DFT results

When MgHgCd2S4 [I-42m] is calculated with HSE06 hybrid DFT, the theoretical direct band gap is 2.18 eV and the theoretical band-gap energy (incl. SOC) is 2.17 eV.

We ran r2SCAN meta-GGA on Cs3AuGe4 [Pmmn] and found that its electron band mass is 0.68 m₀.

We ran HSE06 with spin–orbit coupling on hole carriers in double perovskite Ba2NaO6Re and found that its Seebeck coefficient S at room temperature and doping concentration 1e+18 cm⁻³ is 774 μV/K, its Seebeck coefficient S at room temperature and doping concentration 1e+19 cm⁻³ is 576 μV/K, its Seebeck coefficient S at room temperature and doping concentration 1e+20 cm⁻³ is 379 μV/K and its Seebeck coefficient S at room temperature and doping concentration 1e+21 cm⁻³ is 187 μV/K.

We ran r2SCAN+U on La2NiO6Pt [P21/c] and found that its antiferromagnetic-to-paramagnetic transition temperature is 18 K, its T_MF is 26 K, its Curie–Weiss temperature is -15 K, its magnon energy bandwidth is 7.5 meV and its speed of the fastest magnons is 4.3 km s⁻¹.

We ran HSE06 hybrid DFT on CoMnSnTi [F-43m] and found that its theoretical band gap is 0.00 eV.

We ran r2SCAN meta-GGA on AlCu2Zr2 [Cmmm] and found that its first-neighbor distance r(Cu–Cu) is 2.50 Å, its distance between the nearest copper and aluminum atoms is 2.57 Å and its distance between the nearest zirconium and copper atoms is 2.77 Å.

When hafnium diselenide [P-3m1] is calculated with HSE06+D3, the theoretical direct band gap is 2.06 eV, the density is 7.86 g/cm³ and the energy relative to competing phases is -169 meV per atom. In experiments on it, the smallest direct gap is 2.02 eV (1T, reflectivity) and the density is 7.46 g/cm³.

When Ag3LaPd2 [P6/mmm] is calculated with SevenNet-l3i5 (machine-learned potential), the ΔE_f is -0.41 eV atom⁻¹.